trigonal GaB2As2Sb [P3m1, #156] by PET-MAD-S 1.6 (machine-learned potential) -> bulk modulus 96 GPa
tetragonal Ir4ZrMg3 [P4/mmm, #123] by DFT (r2SCAN) -> bulk modulus 173 GPa
SrAg2F11 [I4/mcm] by DFT (r2SCAN) -> bulk modulus 46 GPa
rhombohedral Pt6Ni3La2Ca [R-3m, #166] by DFT (r2SCAN) -> bulk modulus 153 GPa
orthorhombic Cu2GeTe2Se [Imm2, #44] by DFT (r2SCAN) -> bulk modulus 59 GPa
trigonal Y7La2 [P-31m, #162] by DFT (r2SCAN) -> bulk modulus 34 GPa
tetragonal Pd2CaO4 [I41/a, #88] by DFT (r2SCAN) -> bulk modulus 107 GPa
La4Zn3Al [R-3m] by DFT (r2SCAN) -> bulk modulus 48 GPa
TiNbAl4 [Amm2] by SevenNet-l3i5 (machine-learned potential) -> bulk modulus 121 GPa
tetragonal GaAg2SrGe [I4mm, #107] by DFT (r2SCAN) -> bulk modulus 66 GPa
hexagonal MoNbN2 [P-6m2, #187] by optB88-vdW -> bulk modulus 324 GPa
cubic PdV3N [Pm-3m, #221] by DFT (r2SCAN) -> bulk modulus 207 GPa
Cr2AlC MAX phase [P63/mmc] by DFT-PBEsol -> bulk modulus 203 GPa; vs experiment: bulk modulus 138 GPa (polycrystal, ultrasonic speeds of sound)
orthorhombic CuPdMg4La2 [Amm2, #38] by DFT (r2SCAN) -> bulk modulus 52 GPa
orthorhombic Au3AgCa3 [Imm2, #44] by DFT (r2SCAN) -> bulk modulus 54 GPa
monoclinic Ti6FeS12 [C2/m, #12] by DFT (r2SCAN) -> bulk modulus 54 GPa
Ni3Al9Si [P63/mmc] by DFT (r2SCAN) -> bulk modulus 125 GPa
cubic Zn23Zr6As [Fm-3m, #225] by DFT (r2SCAN) -> bulk modulus 115 GPa
hexagonal Cr2Cs3Br9 [P63/mmc, #194] by r²SCAN+U+rVV10 -> bulk modulus 15 GPa
tetragonal Cu2CoZr [I4/mmm, #139] by DFT (r2SCAN) -> bulk modulus 162 GPa
orthorhombic CsPbCl3 [Pnma] by r²SCAN+rVV10 -> bulk modulus 24 GPa; vs experiment: bulk modulus 19 GPa (orthorhombic perovskite, 300 K, high-pressure synchrotron powder XRD)
trigonal Al2Ni2Mg2O9 [P-3c1, #165] by DFT (r2SCAN) -> bulk modulus 212 GPa
trigonal Al2GaBN4 [P3m1, #156] by DFT-PBEsol -> bulk modulus 218 GPa
orthorhombic CuCaSrGe3 [Fmmm, #69] by DFT (r2SCAN) -> bulk modulus 61 GPa